| Formula | Symmetry | Theory | Remark | Volume [Å³ per atom] | observed |
|---|---|---|---|---|---|
| silver antimony ditelluride | Cmmm, No. 65 | WC | - | 26.9 | AgSbTe2 (P4/mmm): volume 27.91 Å³/atom (293 K, diffraction) |
| LaTiTaO6 | Pna21 | r2SCAN meta-GGA | - | 12.6 | - |
| NaLaVO₄ | P4/nmm, No. 129 | r2SCAN meta-GGA | not the ground state | 12.8 | - |
| PbBiMnO4 | Pbam | r2SCAN meta-GGA | - | 16.2 | - |